{"formula": "GaAlBP3", "sg": "P3m1", "case": "at 16 GPa", "xc": "MS1", "atomic volume [A^3/atom]": 15.4}
{"formula": "Sc₂SbAsO₆", "sg": "R3m, No. 160", "xc": "PBEsol", "atomic volume [A^3/atom]": 14.5}
{"formula": "Pd5AgAs", "sg": "P4/mmm", "xc": "r2SCAN", "atomic volume [A^3/atom]": 15.9}
{"formula": "Ni₄CoY₂Si₃", "sg": "P4̄m2, No. 115", "case": "at 2 GPa", "xc": "r2SCAN", "atomic volume [A^3/atom]": 14.5}
{"formula": "ordered Ga₀.₈Al₀.₂As", "sg": "I4̄, No. 82", "xc": "HISS", "atomic volume [A^3/atom]": 22.5}
{"formula": "Bi₂Sr₂O₅", "sg": "Ima2, No. 46", "xc": "r2SCAN", "atomic volume [A^3/atom]": 17.9}
{"formula": "Sn₄Cu", "sg": "P4/nbm, No. 125", "xc": "PET-OMat-S (machine-learned potential)", "atomic volume [A^3/atom]": 24.5}
{"formula": "Pb₃O₄", "sg": "Pbam, No. 55", "xc": "r2SCAN", "atomic volume [A^3/atom]": 17.0, "expt.": "Pb3O4 (P42/mbc): volume = 18.20 Å³/atom (293 K, diffraction)"}